With PET-MAD-S 1.6 (machine-learned potential), we obtain for BaCd2AuZn (space group I4mm) a shear modulus (VRH average) of 15.16 GPa, a Young's modulus E in the Hill approximation of 41.25 GPa, an elastic constant C11 of 65.29 GPa, an elastic constant C12 of 34.37 GPa, an elastic constant C13 of 46.01 GPa and an elastic constant C33 of 61.92 GPa.

With HSE06 + SOC, we obtain for Cu2ZnSiTe2Se2 (space group Fmm2) a ratio of electrical conductivity to relaxation time at 600 K without doping of 0.00078 ×10¹⁸ per Ω m s and a ratio of electrical conductivity to relaxation time at 900 K without doping of 0.026 ×10¹⁸ per Ω m s.

Calculations on tetragonal FeCo5Au2N2 (space group I4/mmm) with PBEsol+DMFT yield a largest local d moment surviving at long times in the paramagnet of 2.403 μ_B and a largest instantaneous d-shell magnetic moment of 2.682 μ_B.

Calculations on Mg on Zn's site in MgZnSe2 (space group Pna21) (in the growth that favours it most) with r2SCAN+rVV10 with HSE06 band edges yield a formation energy at the VBM for charge state 0 of 0.01 eV.

With WC, we obtain for Sr2RuH6 (space group Fm-3m) a me* of 0.70 m_0.

Calculations on monoclinic Tl4SnS4 (space group P2/m) with G₀W₀@r2SCAN (with r2SCAN's spin-orbit coupling added) yield a minimum vertical band gap from one-shot GW with spin-orbit coupling of 1.73 eV and a calculated G₀W₀+SOC gap difference Eg(direct) − Eg(fundamental) of 0.40 eV.

Calculations on BiO2 (space group Pmc21) with HSE06 hybrid DFT yield a calculated minimum direct energy gap of 2.06 eV, a calculated SOC-corrected band gap of 1.66 eV and a calculated minimum vertical band gap in the presence of SOC of 1.95 eV. Experimentally, BiO2 (monoclinic, C2/c) has an optical gap of 2.0 eV (powder, UV-Vis diffuse reflectance). Experimentally, BiO2 (C2/c) has an optical gap of 2.0 eV (at an unstated temperature).

Calculations on rhombohedral Mg4Rh3Ag (space group R-3m) with r2SCAN meta-GGA yield an ε′(633 nm) of -8.0 and an imaginary permittivity ε″ at 633 nm of 17.

With r2SCAN meta-GGA, we obtain for tetragonal ordered ScGa0.4Al2.6 (space group P4/m) a G of 78 GPa and a Young's modulus E of 183 GPa.

With r2SCAN meta-GGA, we obtain for tetragonal TiPd3Be2 (space group P4/mmm) an average net Bader charge per Ti atom of 1.27 e, an average net Bader charge per Pd atom of -1.44 e and an average net Bader charge per Be atom of 1.52 e.

With HSE06 hybrid DFT, we obtain for scheelite-type KReO4 a total (electronic + ionic) dielectric constant of 5.5.

Calculations on non-crystalline Al-Si-O-N (cation ratio Al:Si = 73:27, N/(N+O) = 0.43) with r2SCAN with HSE06's shift (remark: a learned potential made the glass) yield a calculated optical band gap (Tauc) of 4.785 eV and a RI at 633 nm of 1.839.

With MACE-MPA-0 (machine-learned potential), we obtain for cubic ZnTe (space group F-43m) an atomic volume of 29.9 Å³/atom. When ZnTe (F-43m) is measured, the volume is 28.08 Å³/atom (diffraction).

With r2SCAN with HSE06 band edges, we obtain for a calcium vacancy in cubic CaSc2O4 (space group Fd-3m) an emission linewidth at 300 K for electron capture by the -1 charge state of 0.70 eV.

Calculations on rhombohedral BiGaO3 (space group R3c) with GGA-PBEsol yield a ρ of 9.01 g/cm3 and a formation energy with respect to competing phases of 26 meV/atom.

Calculations on triclinic Y8Sc7SbO24 (0 0 1) (space group P-1) with r2SCAN meta-GGA yield a γ_surf of 1.24 J/m2.